{"compound": "Rb₂CeU₂Se₆", "space_group": "C2/m, no. 12", "method": "r2SCAN+rVV10", "distance between the nearest uranium and selenium atoms [Å]": 2.89, "distance between the nearest cerium and selenium atoms [Å]": 2.98, "distance between the nearest rubidium and selenium atoms [Å]": 3.44}
{"compound": "pyrochlore Bi₂Ru₂O₇(111)/hexagonal Si₃N₄(0001) Schottky contact", "method": "r2SCAN+rVV10 with HSE06 band edges", "remark": "this method failed a lab check: a barrier's change between two metals on one substrate", "n-type Schottky barrier [eV]": 5.06, "p-type Schottky barrier [eV]": 0.73}
{"compound": "InAl₂N₃", "space_group": "P3̄m1, no. 164", "system": "uniaxial ε_[11̄00] = +3%, ε_⊥ = 0", "method": "r2SCAN", "theoretical electronic band gap [eV]": 2.88}
{"compound": "HfSnS4", "space_group": "C2/m", "method": "r2SCAN+rVV10", "E_above_hull [meV atom⁻¹]": 61, "atomisation energy per atom [eV per atom]": 4.85, "calculated density [g/cc]": 5.13, "ΔH_f (incl. SOC) [eV per atom]": -1.099}
{"compound": "Hf₃GeP₂", "space_group": "Immm, no. 71", "method": "r2SCAN", "Hf 5d partial density of states at the Fermi level per eV per Hf atom": 0.51, "Ge 4s partial density of states at the Fermi level per eV per Ge atom": 0.012, "Ge 4p partial density of states at the Fermi level per eV per Ge atom": 0.18, "P 3p partial density of states at the Fermi level per eV per P atom": 0.095}
{"compound": "GdCu₄In(100)", "space_group": "F4̄3m, no. 216", "system": "half a layer of Gd termination above 2 Cu", "method": "r2SCAN", "displacement of surface gadolinium atoms away from the middle of the slab [Å]": -0.19}
{"compound": "PtS₄F", "space_group": "P1̄, no. 2", "method": "r2SCAN+rVV10", "formation enthalpy [eV per atom]": -0.46}
{"compound": "NiSi₂(110)/Si(110) interface with Al substituted for Si", "system": "2D concentration of 1.59×10¹⁴ atoms per cm²", "method": "HSE06", "remark": "an idealized interface; the same calculation in r2SCAN failed its lab check", "n-type SBH modulation by the interfacial dopant, relative to the undoped contact [eV]": -0.04}
{"compound": "Ca2Pd4Ga3Si", "space_group": "P-4m2", "method": "r2SCAN", "CIE 1976 lightness": 88, "CIE 1976 a* coordinate": -2, "CIELAB b*": 10, "C* (CIELAB color)": 10}
{"compound": "face-centered cubic rhodium", "method": "LDA", "average volume per atom [Å3/atom]": 13.3, "expt.": "volume = 13.75 Å³/atom (diffraction)"}
{"compound": "Li4Ga3Si3O12Cl", "space_group": "P-43n", "method": "r2SCAN", "E(VB) − E(VB−1) [eV]": 0.00}
{"compound": "BaLaZnNbO₆", "space_group": "P1, no. 1", "method": "r2SCAN", "remark": "signs depend on the cell's orientation", "electronic contribution to the electro-optic coefficient r33 [pm/V]": -0.53, "electronic contribution to the electro-optic coefficient r62 [pm/V]": 0.52, "electronic contribution to the electro-optic coefficient r61 [pm/V]": -0.23, "electronic contribution to the electro-optic coefficient r51 [pm/V]": 0.31, "electronic contribution to the electro-optic coefficient r22 [pm/V]": 0.54, "electronic contribution to the electro-optic coefficient r43 [pm/V]": -0.28}
{"compound": "Ga3AlP4", "space_group": "P-43m", "system": "P on Al's site", "method": "r2SCAN with HSE06 band edges", "ZPL (h⁺ capture at q = +1) [eV]": 1.17, "reorganization energy for hole capture by the q = +1 defect [eV]": 0.23, "mean phonon energy ħω for hole capture at q = +1 [meV]": 36, "lower bound on the Huang–Rhys factor S for hole capture in charge state +1": 6.3, "classical NMP hole-capture barrier (initial charge state +1) [eV]": 0.98, "emission peak energy for radiative hole capture in charge state +1 [eV]": 0.94}
{"compound": "SrCo₆O₁₁", "space_group": "P6₃/mmc, no. 194", "method": "HSE06", "largest unsigned sphere-projected magnetic moment among cobalt sites [μB]": 2.39}
{"compound": "tetragonal PbTiO3", "space_group": "P4mm", "system": "interstitial H", "method": "r2SCAN with HSE06 band edges", "(−/+) defect level above the top of the valence band [eV]": 2.71, "(−/+) defect level below the bottom of the conduction band [eV]": 0.35}
{"compound": "Sc3IrB7", "space_group": "Cmcm", "method": "r2SCAN", "Drude plasma energy ħΩ_p [eV]": 2.48, "Fermi-surface rms average of v_F [×10⁵ m/s]": 3.28, "electrical resistivity times electron MFP [×10⁻¹⁶ Ω m²]": 27.4, "lowest free-carrier plasma energy [eV]": 2.11, "largest principal value of ω_p [eV]": 2.89, "resistivity scaling figure of merit ρλ for the best axis [×10⁻¹⁶ Ω m²]": 20.7}
{"compound": "Sr2Mg", "space_group": "I4/mmm", "method": "r2SCAN", "bulk elastic modulus [GPa]": 16}
{"compound": "MgPtCu₄", "space_group": "F4̄3m, no. 216", "system": "neutral Cu monovacancy, periodic cell with 24 atoms", "method": "r2SCAN", "average DOS within approximately ±0.4 eV of the Fermi level [states/eV per atom]": 0.340}
{"compound": "BaMoSbO₆", "space_group": "P312, no. 149", "system": "600 K", "method": "r2SCAN+U", "κ_L along a in a single 100 nm grain [W/m-K]": 2.1, "intragranular κ_lat along the b axis (grain size 100 nm) [W/m-K]": 2.1, "c-axis lattice thermal conductivity of a single 100 nm grain [W/m-K]": 0.93}
{"compound": "La₃Mg₇Rh₄", "space_group": "C2/m, no. 12", "method": "r2SCAN", "spectral reflectance R(λ) at 450 nm [%]": 56, "spectral reflectance R(λ) at 550 nm [%]": 56, "spectral reflectance R(λ) at 633 nm [%]": 58, "spectral reflectance R(λ) at 650 nm [%]": 59}
{"compound": "LaFeTeO₆", "space_group": "P3̄1c, no. 163", "method": "r2SCAN+U", "Te 5s orbital occupancy per atom": 0.7, "band center ε_5s − E_VBM of occupied Te states [eV]": -9.26, "Te 5p orbital occupancy per atom": 1.2, "band center ε_5p − E_VBM of occupied Te states [eV]": -5.31, "O 2p orbital occupancy per atom": 5.0, "band center ε_2p − E_VBM of occupied O states [eV]": -2.53}
{"compound": "Ca3PdN", "space_group": "Pm-3m", "method": "r2SCAN+rVV10", "elastic shear modulus [GPa]": 34, "modulus of elasticity [GPa]": 86}
{"compound": "Sc4GeTe3", "space_group": "Cmmm", "method": "r2SCAN", "rms displacement of Sc along the a axis at 298 K [Å]": 0.097, "rms displacement of Sc along the b axis at 298 K [Å]": 0.100, "298 K rms displacement ⟨u_c²⟩^(1/2) of scandium atoms [Å]": 0.099, "rms displacement of Ge along the a axis at 298 K [Å]": 0.086, "rms displacement of Ge along the b axis at 298 K [Å]": 0.090, "298 K rms displacement ⟨u_c²⟩^(1/2) of germanium atoms [Å]": 0.082}
{"compound": "NaSr₃NbO₆", "space_group": "R3̄c, no. 167", "method": "r2SCAN", "elastic shear modulus [GPa]": 57.0, "modulus of elasticity [GPa]": 144, "Poisson's ratio": 0.26, "calculated density [g/cc]": 4.93, "modulus of hydrostatic compression [GPa]": 101, "universal anisotropy factor A_U": 0.08}
{"compound": "zinc rhodium oxide spinel", "system": "temperature: 900, bands: hse06, carriers: electrons, doping: 19", "method": "AMSET without the carriers' screening of phonons (r2SCAN's bands fitted to HSE06's, with spin-orbit coupling)", "AMSET-calculated electron mobility μ_e at 900 K [cm²/Vs]": 16, "AMSET electron mobility along the second-best axis at 900 K [cm²/Vs]": 16, "relative contribution of polar optical phonons to electron scattering in the pure crystal at 900 K [%]": 94, "1/τ_POP (electrons, pure crystal, 900 K) [per ps]": 155.0, "AMSET carrier mobility at an n-type doping level of 10¹⁹ cm⁻³ and T = 900 K [cm²/Vs]": 14, "AMSET n-type conductivity at 900 K for n = 10¹⁹ cm⁻³ [S/cm]": 22}
{"compound": "Cd₄Be₃Si₃O₁₂Se", "space_group": "P4̄3n, no. 218", "method": "r2SCAN", "remark": "signs depend on the cell's orientation", "piezoelectric charge constant (d14) [pC/N]": 3.8}
{"compound": "La₃Ni₂B₂N₃", "space_group": "I4/mmm, no. 139", "method": "r2SCAN", "bulk elastic modulus [GPa]": 153}
{"compound": "ScBi2SbS6", "space_group": "P1", "system": "-2.4% uniaxial strain along [001]", "method": "r2SCAN", "longest S bond length in the first coordination shell [Å]": 3.237, "average transverse strain [%]": 0.775}
{"compound": "HfZn11Al", "space_group": "C2/m", "method": "r2SCAN", "CIE 1976 lightness": 84, "CIE 1976 a* coordinate": 0.00, "CIELAB b*": -4, "C* (CIELAB color)": 4}
{"compound": "La₄AsTe₂S", "space_group": "P2/m, no. 10", "method": "r2SCAN+rVV10", "La 5d partial density of states at the Fermi level per eV per La atom": 0.66, "La 4f partial density of states at the Fermi level per eV per La atom": 0.12, "As 4s partial density of states at the Fermi level per eV per As atom": 0.003, "As 4p partial density of states at the Fermi level per eV per As atom": 0.061, "Te 5s partial density of states at the Fermi level per eV per Te atom": 0.002, "Te 5p partial density of states at the Fermi level per eV per Te atom": 0.070}
{"compound": "Ca₂CrNbO₆", "space_group": "I4/m, no. 87", "method": "r2SCAN+U", "average volume per atom [Å3/atom]": 11.5}
{"compound": "Ba₃Sn₂O₇", "space_group": "I4/mmm, no. 139", "method": "r2SCAN, for its lowest face", "γ_s [J/m^2]": 0.54, "surface ionization energy [eV]": 3.89}